Computed values

Within phonons alone in PBEsol, at 300 K, the indium niobium sulfide InNbS₂ in No. 187 is found to have an electron mean free path λ (300 K) of 7.2 nm.
ZnAs2O4 in P21/c was studied in r²SCAN, where its formation energy from the elements equals -1.40 eV atom⁻¹.
Within HSE06+D3, the uranium tungsten oxide UWO₆ in No. 148 is found to have a magnetization M of 0.00 μB/atom.
Within GGA-PBEsol, B2 IrAl in Pm-3m (at 6 GPa) is found to have an electrical resistivity at 300 K of 3.1 micro-ohm cm.
AsCoCrO₅ in No. 15 was studied in r²SCAN, where its mass per unit volume equals 4.82 g/cc, its decomposition energy (negative if stable) equals 34 meV per atom and its cohesion energy equals 4.80 eV atom⁻¹.
Zr2Te3Cl4 in Cm was studied in r²SCAN+D4, where its exfoliation energy normalised by in-plane area equals 12.8 meV/Å^2.
γ-N₄Si₃ was studied in GGA-PBEsol, where its low-frequency dielectric constant equals 12.4. Experiment gives N4Si3 (amorphous) a static permittivity of 7.5 (298 K).
Within PBE+D3(BJ), a nanosheet of molybdenum rhenium selenide MoReSe₄ in No. 8 (2 monolayers) is found to have a cleavage energy of 0.61 J m⁻².
As₂O₃Sr₃Te₃ in No. 160 was studied in r²SCAN+rVV10, where its magnetization M equals 0.00 μB/atom.
Within GGA-PBEsol, a (110) slab of L21 AlNbRu₂ (4.3 Å thick film) is found to have an electronic DOS in a window of about ±0.2 eV centered on the Fermi energy of 0.883 states/eV per atom.
AsCuO₄Pb in No. 2 was studied in r²SCAN, where its conduction-band density of states effective mass equals 0.82 m0, its electron effective mass in the lightest direction equals 0.57 m0, its maximum directional electron effective mass equals 1.42 m0, its energy separation to the next conduction band at the CBM equals 1.16 eV, its DOS effective mass md* for holes equals 12.07 m0 and its minimum eigenvalue of the hole effective-mass tensor equals 6.08 m0.
Within a learned potential, which relaxed it where DFT didn't, the cesium rhodium bismuth telluride CsRh₂BiTe in No. 129 is found to have a V (MLIP-relaxed) of 27.20 Å³/atom, a formation energy from geometry optimization with a machine learning interatomic potential alone of -0.376 eV atom⁻¹ and an energy above the convex hull after relaxation with a machine-learned potential alone of 144 meV per atom.
intermetallic GdHfOs₄ in No. 216 was studied in r²SCAN, where its shear modulus equals 72 GPa and its Young modulus equals 196 GPa.
Within GGA-PBE, 3R-CaSi2 in R-3m (at 2 GPa) is found to have an electronic DOS in a window of about ±0.2 eV centered on the Fermi energy of 0.232 states/eV per atom and a Fermi velocity averaged over the Fermi surface of 4.036 10⁵ m/s.
Within GGA-PBE, the manganese selenide MnSe in No. 186 is found to have a magnetization M of 0.00 μB/atom.
Within HSE, CsTlF2 in R-3m is found to have a computed band gap Eg of 4.62 eV.
Within r²SCAN+rVV10, Cr2I3Br3 in P1 is found to have a volume per atom of 30.7 Å³/atom.
CPb₃Se in No. 156 was studied in rev-vdW-DF2, where its lattice parameter a equals 3.817 Å, its lattice constant c equals 10.07 Å, its mass per unit volume equals 9.318 g/cc, its mean nearest-neighbor separation equals 2.676 Å and its mean interlayer distance equals 10.07 Å.
the lithium molybdenum oxide LiMoO₂ in No. 166 was studied in r²SCAN+U, where its computed direct gap Eg^dir equals 3.54 eV.
intermetallic HfIr in No. 62 was studied in r²SCAN, where its volume per atom equals 17.9 Å³/atom.
Within r²SCAN+rVV10, averaged at 300 K, Ba₂IP in No. 166 is found to have a ⟨mh*⟩ of 6.42 m0.
Within r²SCAN, the copper iron oxide CuFe₂O₆ in No. 149 is found to have a maximum atomic magnetic moment μ_max of 2.93 μB, a saturation magnetic polarisation Js of 0.00 T and an energy of the lowest non-ferromagnetic order relative to the ferromagnetic state of -2 meV per magnetic atom.
Within HSE06@PBE, wurtzite CdSe in P63mc is found to have a computed band gap Eg of 1.43 eV. Experiment gives it a band gap of 1.74 eV (α, 298 K).
Within r²SCAN, Mo3ZnGa2B3 in Cmcm is found to have a magnetization M of 0.00 μB/atom.
the chromium oxide Cr₃O₄ in No. 141 was studied in a study of an altermagnet's splitting in HSE06 (with r²SCAN+U's k-mesh correction), where its mean altermagnetic spin-splitting energy calculated with the HSE06 hybrid functional equals 0.031 eV.
the gadolinium cobalt boride GdCo₄B₄ in No. 137 was studied in PBEsol, at 300 K with vibrations, where its vibrationally corrected PBEsol equilibrium volume at room temperature equals 9.59 Å³/atom.
FO₃PSn in No. 14 was studied in an optimally tuned hybrid (PBE-based, with a spin-orbit correction), where its computed Eg^dir − Eg (optimally tuned hybrid) equals 0.00 eV.
Sn in No. 191 was studied in r²SCAN, where its volume per atom equals 27.5 Å³/atom. When Sn (I41/amd) is measured, the volume is 27.05 Å³/atom (diffraction).
Within GW (G0W0 from r²SCAN), TiSnO4 in Cmm2 is found to have a computed band gap Eg of 3.92 eV.
Within SCAN, hawleyite (CdS) (2 GPa) is found to have a reciprocal of the direction-averaged inverse hole effective mass of 0.336 m0. In experiments on CdS (P63mc) at ambient pressure, the hole mass is 0.8 m_e (300 K).
the lithium arsenide Li₃As in No. 194 (fixed Li₃Sb cell) was studied in GGA-PBE (remark: doubtful), where its low-frequency dielectric constant equals 18.3.
rock-salt SrTe (-1.2% (110) biaxial strain) was studied in GGA-PBEsol (remark: doubtful), where its electron effective mass equals 0.33 m0.